{"formula": "TcSrBr6", "sg": "C2/m, #12", "xc": "r2SCAN+rVV10", "volume [A^3/atom]": 31.5}
{"formula": "Zr6P2O", "sg": "C2/m, #12", "xc": "DFT-r2SCAN", "volume [A^3/atom]": 17.8}
{"formula": "chalcopyrite ZnSiP2", "sg": "I-42d, #122", "case": "(001) biaxial strain, ε = +1.6%", "xc": "PET-OMat-S+D3(BJ) (machine-learned potential)", "volume [A^3/atom]": 18.9}
{"formula": "AuCoHf4", "sg": "P4/mmm, #123", "xc": "DFT-r2SCAN", "volume [A^3/atom]": 19.0}
{"formula": "Zn4O3S", "sg": "I-42m", "case": "+1.6% uniaxial strain along [110]", "xc": "DFT-HSE06", "volume [A^3/atom]": 13.7}
{"formula": "akimotoite (MgSiO3)", "sg": "R-3, #148", "observed": "volume = 8.75 Å³/atom (diffraction)", "xc": "DFT-r2SCAN", "volume [A^3/atom]": 8.7}
{"formula": "Sc2AsPS8", "sg": "P1, #1", "xc": "DFT (LDA)", "volume [A^3/atom]": 20.7}
{"formula": "Ta2V2HfCr7Mo4", "sg": "I-42m", "xc": "SevenNet-l3i5 (machine-learned potential)", "volume [A^3/atom]": 14.5}
{"formula": "Cs9C2N2Cl7", "sg": "P31m, #157", "xc": "DFT-r2SCAN", "volume [A^3/atom]": 32.9}
{"formula": "AuKTe2", "sg": "P4/mbm, #127", "xc": "r2SCAN+rVV10", "volume [A^3/atom]": 32.7}
{"formula": "Mo2CSi", "sg": "Imm2, #44", "xc": "DFT (LDA)", "volume [A^3/atom]": 11.6}
{"formula": "CrN", "sg": "I41md", "observed": "CrN (Fm-3m): volume = 8.92 Å³/atom (diffraction)", "xc": "DFT-r2SCAN", "volume [A^3/atom]": 8.2}
{"formula": "Ac3GeSe2", "sg": "Immm", "xc": "r2SCAN+rVV10", "volume [A^3/atom]": 32.6}
{"formula": "RhLiCs2F6", "sg": "P-3m1, #164", "xc": "SevenNet-l3i5 (machine-learned potential)", "volume [A^3/atom]": 18.4}
{"formula": "LiCu3Mn5O12", "sg": "P2/m", "xc": "r2SCAN+U", "volume [A^3/atom]": 10.7}
{"formula": "K6Si2OS6", "sg": "P21/c", "xc": "r2SCAN+rVV10", "volume [A^3/atom]": 25.8}